DFT results

* NiSi2 (Fm-3m): PET-OMAD-S (machine-learned potential) bulk modulus 156 GPa
* α-gallium sesquioxide, under 12 GPa pressure: DFT-PBEsol bulk modulus 271 GPa [experiment: Ga2O3 (R-3c) at ambient pressure: bulk modulus 220 GPa (powder, synchrotron X-ray diffraction in a diamond-anvil cell)]
* L12 CuAu3, in the unit cell of LiAu3: DFT-PBEsol bulk modulus 167 GPa
* Cr6NiPt (No. 200): DFT (r2SCAN) bulk modulus 129 GPa